Calculated properties

Crystal  Symmetry  System  Theory  Atomic volume [Å3/atom]  observed
Pt  Fm-3m  +1.2% biaxial strain in the (001) plane  PBEsol  15  unstrained Pt (Fm-3m): volume 15.08 Å³/atom (diffraction)